Simulation summary

r2SCAN+rVV10 gives C2Th [C2] a calculated bandgap of 0.00 eV. In the lab, C2Th (C2/c) shows a band gap of 0 eV (metallic, no gap).

DFT-HSE06 gives an isolated sheet of Cl4HgNi a calculated bandgap of 3.82 eV.

DFT-r2SCAN gives Li6NiSi3Zn2 [Imm2] a D_calc of 3.34 g/cc, an energy above the lowest-energy combination of other phases of 78 meV atom⁻¹, a cohesive energy of the solid of 2.86 eV atom⁻¹ and a total DOS at the Fermi energy of 0.24 per eV per atom.

LAK predicts that hexagonal diamond Si [P63/mmc] has a D_calc of 2.29 g/cc and an energy above the lowest-energy combination of other phases of 17 meV atom⁻¹. When Si (diamond type, Fd-3m) is measured, the density is 2.33 g/cm³.

DFT-PBEsol gives CdZnS2 [P63mc] (on the lattice of HgZnS2) an average distance from each atom to its closest neighbor of 2.381 Å and a mean distance d_avg of the 4 nearest atoms from the Cd site of 2.502 Å.

DFT (LDA) gives BaGeHSc [P-6m2] a Voigt–Reuss–Hill shear modulus of 30.55 GPa, a polycrystalline Young's modulus (Hill) of 77.31 GPa, a VRH Poisson's ratio of 0.265, a longitudinal wave speed c_L in a polycrystal of 4.365 km/s, a speed of sound (shear waves, polycrystal) of 2.467 km/s and a Debye temperature (elastic) of 295.3 K.

DFT-r2SCAN gives AlBa2O6U [Fm-3m] a D_calc of 7.57 g/cc, an energy above the lowest-energy combination of other phases of -18 meV atom⁻¹ and a cohesive energy of the solid of 6.43 eV atom⁻¹.

DFT-r2SCAN gives the (100) surface of CsPaO3 [Pm-3m] a surface energy per unit area of 0.77 J/m^2.

PW91 predicts that L12 TiPd3 [Pm-3m] has a volume of 15.1 Å^3/atom. Measurements on it find a volume of 13.94 Å³/atom (diffraction).

optB88-vdW gives demicheleite-(Cl) (BiSCl) [Pnma] a volume of 26.2 Å^3/atom. In experiments on BiSCl (Pnma), the volume is 25.33 Å³/atom (diffraction).

GW (G0W0 from LDA) predicts that rutile TiO2 [P42/mnm] has a calculated smallest valence-to-conduction band gap at the same k-point of 3.268 eV. In the lab, TiO2 (P42/mnm) shows a smallest direct gap of 3.2 eV (rutile).

DFT-PBEsol gives L21 Cu2InTi a single-crystal elastic constant C44 of 91.42 GPa, a VRH Poisson's ratio of 0.330, a longitudinal wave speed c_L in a polycrystal of 4.996 km/s, a speed of sound (shear waves, polycrystal) of 2.519 km/s and a Debye temperature (elastic) of 343.8 K.